1. SrBi2O6 [P-31m]: PBEsol volume 16.0 Å³/atom; vs measured: volume = 15.77 Å³/atom (diffraction)
2. SnBi3 [R-3m]: r²SCAN+rVV10 resistivity times mean free path along worst axis 24.7 ×10⁻¹⁶ Ω m²
3. SrGeV2O8 [C2/c], at 300 K: r2SCAN lattice thermal conductivity within one 100 nm grain (a) 1.8 W/(m K), lattice thermal conductivity within one 100 nm grain (b) 3.0 W/(m K), lattice thermal conductivity within one 100 nm grain (c) 1.9 W/(m K)
4. Ta6Mo [I4/mmm]: r2SCAN electrons per atom (filled shells, Ta 5d) 4.0, band centre from the Fermi level (filled shells, Ta 5d) -1.78 eV, electrons per atom (filled shells, Mo 4d) 5.4, band centre from the Fermi level (filled shells, Mo 4d) -1.91 eV
5. HgZn3Te4 [Amm2]: HSE06 computed smallest direct gap 1.356 eV
6. Y4CoCu3 [Pmm2]: r2SCAN lattice constant a 3.761 Å, lattice constant b 4.374 Å, lattice constant c 10.20 Å
7. tetragonal CuGaSe2(110) with a monoclinic Ba3As14(010) overlayer: r²SCAN+rVV10 with HSE06 band edges valence offset (film less substrate) -0.392 eV, conduction offset (film less substrate) 0.00211 eV
8. Ba2InPuO6 [P-1]: r2SCAN effective density of valence states at 300 K 1.5e+20 per cm³, distance to the next valence band of its spin 0.05 eV, distance to the valence top of the other spin 0.95 eV
9. C14H14BrN [P-1]: r²SCAN+rVV10 field gradient Vzz (N) -8.04 ×10²¹ V/m², field gradient's asymmetry (N) 0.07, quadrupole coupling size (N) 3.97 MHz, highest NQR line (N) 3.05 MHz, field gradient Vzz (Br) 73.0 ×10²¹ V/m², field gradient's asymmetry (Br) 0.13
10. Ba2Ir2Sn2B [C2/m]: r2SCAN elastic constant (C44) 26.2 GPa, elastic constant (C55) 18.6 GPa, elastic constant (C66) 21.5 GPa, elastic constant (C15) -2.6 GPa, elastic constant (C25) 3.1 GPa, elastic constant (C35) -12.3 GPa
11. ZnH2C4O4 [C2/c]: r2SCAN quadrupole coupling size (H) 0.190 MHz, highest NQR line (H) 0.145 MHz
12. orthorhombic PdSi, at 600 K: r2SCAN frequency below which heat is carried (50%) 63 cm-1, frequency below which heat is carried (90%) 151 cm-1
13. Li2PdO2 [Immm], zinc-on-lithium substitution (ZnLi): r²SCAN with HSE06 band edges (remark: further charges may be stable) unpaired electrons (charge +1) 0.00, unpaired electrons (charge 0) 1
14. InAl2NP2 [Imm2], at 2 GPa: PBEsol computed band gap 0.90 eV
15. VMoPt2 [P4/mmm]: r2SCAN net moment 0.11 μB/atom
16. Ba2Ir2Ge2B [C2/m]: r2SCAN field gradient Vzz (Ba) 6.57 ×10²¹ V/m², field gradient's asymmetry (Ba) 0.57, quadrupole coupling size (Ba) 37.5 MHz, highest NQR line (Ba) 19.7 MHz, field gradient Vzz (Ge) 8.97 ×10²¹ V/m², field gradient's asymmetry (Ge) 0.29
17. Ta2Ni3Si [P63/mmc], (21-30) surface: r2SCAN surface energy 2.81 J/m2
18. Mn4Zn5 [I4/mmm]: r2SCAN colour CIELAB (L*) 77, colour CIELAB (a*) 2, colour CIELAB (b*) -1, colour CIELAB (C*) 2
19. YZnAsO [R-3m], at 600 K: r2SCAN frequency below which heat is carried in 100 nm grains (50%) 67 cm-1, frequency below which heat is carried in 100 nm grains (90%) 154 cm-1
20. Sc3PtC [Imma]: r2SCAN mean interband ε2 from 800 to 2500 nm 26
21. U4Ni11Ga20 [C2/m]: r2SCAN nearest neighbours (Ni–Ga) 2.39 Å, nearest neighbours (U–Ga) 2.91 Å
22. MoCo2Pt [I4/mmm], on the lattice of MoCo2Ni: r2SCAN density of states within about 0.2 eV of the Fermi level 0.766 states/eV per atom, mean Fermi velocity 3.611 10⁵ m/s, spin polarisation near the Fermi level -20.24 %, largest spin moment on one atom 0.834 μB
23. TiRh [P4/mmm]: revPBE volume 15.2 Å³/atom; vs measured: volume = 14.95 Å³/atom (diffraction)
24. CaAg4In8 [I4/mmm]: r2SCAN permittivity at 633 nm (ε1) -24, permittivity at 633 nm (ε2) 24